- CsB3O5 (P212121): r2SCAN average volume per atom 13.7 Å³/atom [observed: volume = 13.35 Å³/atom (diffraction)]
- monoclinic cesium cerium tin sulfide (CsCeSnS4) (P2_1/m): r²SCAN+rVV10 average volume per atom 30.1 Å³/atom
- orthorhombic CuCeBaSe2S (Cmcm): r²SCAN+rVV10 average volume per atom 25.8 Å³/atom
- cubic lead zinc sulfide (Pb3ZnS4) (P-43m): r2SCAN average volume per atom 31.0 Å³/atom
- triclinic C10F22 (P-1): HSE06+D3(BJ) average volume per atom 12.0 Å³/atom
- tetragonal intermetallic Ca4MgIn5 (P4/mmm): r2SCAN average volume per atom 27.1 Å³/atom
- tetragonal intermetallic TaNbMn4Sn2 (P4/mmm): r2SCAN average volume per atom 16.4 Å³/atom
- KCaBr3 (Cmcm): mBEEF average volume per atom 33.5 Å³/atom